Computed values

Crystal & Space group & System & experiment & Functional & Remark & Result \\
\hline
Janus SnSeS & - & - & - & r2SCAN+rVV10 & - & average volume per atom 24.7 Å³ per atom \\
Bi2MgTiO6 & R3 & (01-12) surface & - & DFT-r2SCAN & - & E_surf 0.72 J/m^2 \\
NaBaYWO6 & F-43m & - & - & DFT-HSE06 & - & average volume per atom 14.2 Å³ per atom \\
monoclinic (S4)(AsF6)2 & C2/m & - & - & DFT-r2SCAN & - & enthalpy of formation -1.76 eV/atom \\
K & Im-3m & - & volume 75.62 Å³/atom (diffraction) & MACE-MPA-0 (machine-learned potential) & - & average volume per atom 74.8 Å³ per atom \\
rhombohedral GaCrO3 & R3c & - & - & DFT-PBE & - & computed lowest direct bandgap 1.56 eV \\
orthorhombic Na2CoO3 & Cmc21 & - & - & r2SCAN+U & - & ρ 3.02 g/cm3 \\
orthorhombic RbFeO(SO4) & Pna21 & - & - & DFT-r2SCAN & - & enthalpy of formation -1.75 eV/atom \\
CrOBr & Pmmn & - & - & r2SCAN+rVV10 & the magnetic order is undecided & largest local moment 2.44 μB; μ0M 0.67 T; energy gain of the FM state over the most stable alternative spin configuration 0.0 meV per magnetic atom \\
trigonal Li2LaAs2 & P-3m1 & - & - & DFT-r2SCAN & - & average volume per atom 23.2 Å³ per atom \\
monoclinic CoMn3O4 & Pm & - & - & DFT-HSE06 & - & computed lowest direct bandgap 1.80 eV; ρ 4.64 g/cm3 \\
cubic BaF2 & Fm-3m & - & volume 19.86 Å³/atom (diffraction) & DFT-r2SCAN & - & average volume per atom 19.8 Å³ per atom \\
trigonal W2Mo & P-3m1 & - & - & DFT-PBEsol & without LO-TO splitting & highest optical phonon frequency at Γ 231 cm⁻¹ \\
trigonal HfMoC & P3m1 & - & - & DFT-PBEsol & - & lattice parameter a 3.105 Å; c-axis length 4.960 Å; ρ 11.49 g/cm3; mean nearest-neighbour distance 2.167 Å \\
InBr & Pm-3m & - & - & HSEsol & - & total magnetic moment per atom 0.00 μ_B/atom \\
monoclinic KSbSe2 & P2/c & -1.5% biaxial strain in the (100) plane & - & PET-MAD-S 1.6 (machine-learned potential) & - & lowest zone-center optical phonon frequency (negative if imaginary) 24.40 cm⁻¹ \\
tetragonal Li3BAs2Se8 & P-4 & - & - & DFT-r2SCAN & - & total magnetic moment per atom 0.00 μ_B/atom \\
wolframite-type ScNbO4 & P2/c & - & - & DFT-r2SCAN & - & ρ 4.80 g/cm3; decomposition energy (negative if stable) -54 meV per atom; crystal binding energy relative to isolated atoms 7.00 eV/atom \\
Li3WO3F3 & I-4m2 & - & - & r2SCAN+rVV10 & - & enthalpy of formation -2.77 eV/atom \\
hexagonal RbHgAs & P63/mmc & - & - & HSEsol & - & average volume per atom 31.5 Å³ per atom \\
monoclinic Sr3WO6 & P21/c & - & - & DFT-HSE06 & - & computed band gap 4.55 eV \\
orthorhombic DyI3 & Cmcm & - & - & rev-vdW-DF2 & - & average volume per atom 35.7 Å³ per atom \\
ZB InP & - & +3% uniaxial strain along [001] & unstrained InP (cubic, F-43m): electron mass 0.08 m_e & DFT-PBE & - & electron effective mass m* 0.03 m0 \\
cubic La3AlO & Pm-3m & - & - & r2SCAN with the coupling to phonons & - & Sommerfeld constant γ from r2SCAN 6.98 mJ/(mol K²) \\
cubic Mg2Si & Fm-3m & -2.25% biaxial strain in the (001) plane, other dimensions held & unstrained Mg2Si (Fm-3m): highest zone-centre phonon 267 cm⁻¹ (at 300 K) & SevenNet-l3i5 (machine-learned potential) & without LO-TO splitting & highest optical phonon frequency at Γ 223 cm⁻¹ \\
CuSnO2 & P4mm & sheet, 2 layers & - & PBE+D3(BJ) & - & cleaving energy 0.38 J/m^2 \\
trigonal Sr2MgH6 & P-3m1 & - & - & rev-vdW-DF2 & - & enthalpy of formation -0.52 eV/atom \\
triclinic Pb2PdCl6 & P-1 & - & - & DFT-HSE06 & - & computed band gap 2.73 eV \\
Pb2GeBr6 & P-31m & - & - & rev-vdW-DF2 & - & enthalpy of formation -0.79 eV/atom \\
orthorhombic MnPd3O6 & Cmmm & - & - & PBEsol+DMFT at 600 K & - & smaller of the magnetic-ion shares of the valence and conduction band edge states in DMFT, taken as 0 when no gap exists or a wide band sets it 1 %; mean long-time local moment on manganese in dynamical mean-field theory 4.8 μB \\
trigonal NiCuAl & P3m1 & - & - & PET-OMAD-S (machine-learned potential) & - & elastic modulus C44 56.17 GPa; Poisson's ratio (Voigt–Reuss–Hill average) 0.314; longitudinal wave speed cL in a polycrystal 5.712 km/s; isotropic aggregate VS 2.976 km/s; ΘD (elastic) 432.4 K \\
Ba2Mn2SbAs3 & Imm2 & - & - & DFT-r2SCAN & - & largest local moment 4.01 μB; μ0M 0.00 T; energy gain of the FM state over the most stable alternative spin configuration -415 meV per magnetic atom \\